Calculated properties

Compound; Space group; System; Functional; K0 [GPa]; experimental value
Ga4Al3N5AsP; Cm; -; PET-MAD-S 1.6 (machine-learned potential); 139; -
HgGaCl3; P21; -; r2SCAN+rVV10; 16; -
CdLi2S4Sn; C2; -; r2SCAN+rVV10; 26; -
uvarovite (Ca3Cr2O12Si3); -; -; vdW-DF2; 140; bulk modulus 162 GPa (uvarovite, powder, isothermal, static compression)
Fe-langasite Ba3Fe3NbO14Si2; -; -; r2SCAN+U; 91; -
BaO3Si; R-3m; -; DFT (r2SCAN); 149; -
AlAs3Ba3; Cmce; -; r2SCAN+rVV10; 42; -
AgS7SnY3; P63; -; DFT (r2SCAN); 58; -
ordered Zr0.5Ti0.5O2; P1; -; DFT (r2SCAN); 192; Zr0.5Ti0.5O2 (columbite-type (alpha-PbO2), disordered cations, Pbcn): bulk modulus 144 GPa (ceramic, 300 K, high-pressure x-ray diffraction)
Al4GaIr; I41/amd; -; DFT (r2SCAN); 104; -
Ba3Hf2O9Pb; P-3m1; -; SevenNet-0 (machine-learned potential); 135; -
SrPdSn2; Cmcm; -; DFT (r2SCAN); 62; -
BePd39Sc7SiSn8; Imm2; -; DFT (r2SCAN); 144; -
AuHf6In; Pm-3; -; DFT (r2SCAN); 121; -
BrLi; P63/mmc; -; DFT (r2SCAN); 28; BrLi (rocksalt, Fm-3m): bulk modulus 23.8 GPa (293 K)
O6V2W; P42/mnm; -; DFT (r2SCAN); 223; -
Be3Ta; R-3m; -; DFT (r2SCAN); 170; -
Ag4BaSr2; Immm; -; DFT (r2SCAN); 33; -
Hg2At3Br; Cm; -; PET-MAD-S 1.6+D3(BJ) (machine-learned potential); 8; -
BaAgCr2O8; P-1; -; DFT (r2SCAN); 49; -
MgZnSi; P42/mmc; 1 + 1 superlattice; DFT-PBEsol; 65; -
BaFe2Se4; I4/m; -; DFT (r2SCAN); 27; -
AuGa2Zr; P4/mmm; -; DFT (r2SCAN); 126; -
S4Sc2Zr; I4/mmm; -; DFT (r2SCAN); 97; -
C20H22N2O10; P-1; -; r2SCAN+rVV10; 18; -
Cu2Mg3Pb; P4/mmm; -; hybrid DFT (HSE06); 52; -
B6Er2Ni3; Cmmm; -; DFT (r2SCAN); 202; -
Ag24CdSn7; Imm2; -; DFT (r2SCAN); 90; -
Fe8In; I4/mmm; -; PET-OMat-S (machine-learned potential); 125; -
9R Li; R-3m; -; MEAM (force field); 14; Li (bcc, Im-3m): bulk modulus 11.402 GPa (298 K, annealed)
Sr3Ir2O8; P-6; -; DFT (r2SCAN); 108; -
BaCo2O8V2; I41/acd; -; r2SCAN+U; 97; -